Simulation summary

r2SCAN meta-GGA run on Zn₂CdS₃ in Imm2 finished: calculated smallest direct gap = 2.136 eV
HSE06 hybrid DFT run on HfCaN₂ in I4̄2d finished: calculated smallest direct gap = 3.759 eV
HISS run on ordered Sb₂S₁.₅Se₀.₅Te in R3m finished: calculated smallest direct gap = 0.466 eV
HSE06 hybrid DFT run on ordered CdPbS₀.₅Se₁.₅ in P3m1 finished: calculated smallest direct gap = 2.096 eV
r2SCAN+D3(BJ) run on YFBr₂ in Immm, two-dimensional (2D) nanosheet, 1-layer-thick film finished: calculated smallest direct gap = 4.520 eV
r2SCAN meta-GGA run on cubic strontium fluoride in Fm3̄m, applied [001]–[110] shear of +1.5% finished: calculated smallest direct gap = 7.667 eV
PBEsol+SOC run on In₂MgGeN₄ in I4̄2m, with the lattice vectors of MgIn₂SnN₄ finished: calculated smallest direct gap = 0.496 eV
HSE06+D3(BJ) run on C₃H₅NSe₂ in P1̄ finished: calculated smallest direct gap = 3.612 eV, hole mass (harmonic mean over directions) = 1.458 m_e
B1WC run on ordered Mg₀.₄Hg₀.₂Zn₀.₄Se in R3m finished: calculated smallest direct gap = 1.438 eV
r2SCAN+D3(BJ) run on tetradymite-type Sb2SeTe2 in R-3m, at 1 GPa (remark: doubtful: the gap is so narrow that the bands may be crossed or inverted) finished: calculated smallest direct gap = 0.077 eV; vs observed: Sb2SeTe2 (R-3m) at ambient pressure: band gap 0.34 eV (296 K, optical transmission)
HSE06 hybrid DFT run on Zn₂Rb₂OSe₂ in C2/m, under uniaxial strain of +2% in the [100] direction finished: calculated smallest direct gap = 2.933 eV
HSE06 hybrid DFT run on HgLiSBr in P3m1 finished: calculated smallest direct gap = 1.191 eV
HSE06 hybrid DFT run on InCdKCl₆ in P312, with the lattice vectors of RbCdInCl₆ finished: calculated smallest direct gap = 5.036 eV
AM05 run on ordered In₀.₈Ga₀.₂As in I4̄, with the lattice vectors of In₄GaP₅ finished: calculated smallest direct gap = 0.333 eV; vs observed: In0.8Ga0.2As (alloy, zinc blende, F-43m): band gap 0.51 eV (film, 300 K, photoluminescence)
DD-r2SCANH run on Sn₂Pb₃Se₂Te₃ in R3m finished: calculated smallest direct gap = 0.606 eV
rev-vdW-DF2 run on KCaSb in P63/mmc, on the lattice of KSrSb finished: calculated smallest direct gap = 0.328 eV
r2SCAN+D3(BJ) run on wurtzite-derived Mg₂PN₃, under uniaxial strain of -1% in the [001] direction finished: calculated smallest direct gap = 5.076 eV
HSE06 hybrid DFT run on YPb₂SbO₆ in Fm3̄m finished: calculated smallest direct gap = 3.634 eV, median energy of the optical transitions = 7.607 eV
B3PW91 run on Ga6As5Sb in P-4m2 finished: calculated smallest direct gap = 1.280 eV
HSE06 hybrid DFT run on GaBP₂ in P4̄m2, at 4 GPa finished: calculated smallest direct gap = 1.378 eV
r2SCAN+D3(BJ) run on alpha-strontium metasilicate in C2/c, +2.4% equibiaxial strain in (001) finished: calculated smallest direct gap = 5.255 eV
HSE12s run on AlY₂ScO₆ in C2/m, with the lattice vectors of ScIn₂AlO₆ finished: calculated smallest direct gap = 6.181 eV
HSE06@PBE run on AlInS₃ in P6₃/mmc, -1% equibiaxial strain in (101̄0) finished: calculated smallest direct gap = 2.280 eV
WC run on RbBiCl3F in Cm finished: calculated smallest direct gap = 3.332 eV
HSE06 hybrid DFT run on silver tetracyanoborate (AgBC₄N₄) in P4̄3m, at 1.5 GPa finished: calculated smallest direct gap = 6.066 eV
DSH run on CdCaF₄ in I4₁/amd, with the lattice vectors of CaZnF₄ finished: calculated smallest direct gap = 9.951 eV
rMS-RPBEl run on Ga₂B₃N₅ in Cm, +0.75% equibiaxial strain in (010) finished: calculated smallest direct gap = 3.802 eV
B3LYP run on Sr₂OTe in P4/nmm, at 6 GPa finished: calculated smallest direct gap = 3.105 eV, median energy of the optical transitions = 7.402 eV
DFT (PBEsol) run on SiSSe in Cc, on the lattice of GeSSe finished: calculated smallest direct gap = 2.692 eV
HSE06 hybrid DFT run on TaSn₂AlO₆ in Fm3̄m, with the lattice vectors of ScSn₂TaO₆ finished: calculated smallest direct gap = 2.940 eV, median energy of the optical transitions = 6.076 eV
WC run on PdTl₂Cl₃Br in Amm2 finished: calculated smallest direct gap = 1.311 eV
M06-SX run on GaZn₂PN₄ in I4̄, +1% equibiaxial strain in (001) finished: calculated smallest direct gap = 4.739 eV